| formula | symmetry | system | method | remark | calculated band gap [eV] | experimental value |
|---|---|---|---|---|---|---|
| Zn$_{3}$Cd$_{2}$S$_{2}$Te$_{3}$ | R3m, #160 | - | hybrid DFT (HSE06) | - | 0.95 | - |
| rhombohedral HoOF | - | - | hybrid DFT (HSE06) | 4f levels left out | 6.75 | - |
| Zn4STe3 | I-42m | - | DFT (PBEsol) | - | 1.24 | - |
| C$_{9}$H$_{4}$Cl$_{6}$O$_{4}$ | P2$_{1}$, #4 | - | hybrid DFT (HSE06) | - | 4.94 | - |
| Na2MgMoO4 | Pmn21 | - | DFT (r2SCAN) | - | 1.44 | - |
| Tl$_{2}$Se$_{5}$ | C2/m, #12 | - | HSEsol | - | 0.66 | - |
| scheelite-type BaWO4 | I41/a | +1% biaxial strain in the (001) plane | DFT (r2SCAN) | - | 5.24 | - |
| AuRbS | Cmcm, #63 | at the lattice parameters of KAuS | DFT (LDA) | - | 1.71 | - |
| MgGeP2 | P-4m2 | - | hybrid DFT (HSE06) | - | 1.07 | MgGeP2 (sphalerite, F-43m): band gap 2.0 eV |
| UAs$_{2}$ | P4/nmm, #129 | - | hybrid DFT (HSE06) | - | 0.00 | band gap 0 eV (a metal, no gap) |
| PdCuAl2 | Fm-3m | - | DFT (r2SCAN) | - | 0.00 | - |
| K2TcCl6 | Fm-3m | - | hybrid DFT (HSE06) | - | 3.04 | - |
| InSe$_{3}$ | P1, #1 | - | hybrid DFT (HSE06) | - | 1.72 | - |
| Sr2CePaO6 | P21/c | - | hybrid DFT (HSE06) | - | 2.97 | - |
| SiS2 | C2221 | - | DFT (LDA) | - | 2.51 | - |
| zinc-blende GeSi | F-43m | - | DFT (r2SCAN) | - | 0.78 | Si0.5Ge0.5 (alloy, amorphous): optical gap 1.43 eV (film, hydrogenated a-Si,Ge:H, about 50 at.% Ge, magnetron sputtered, Tauc plot) |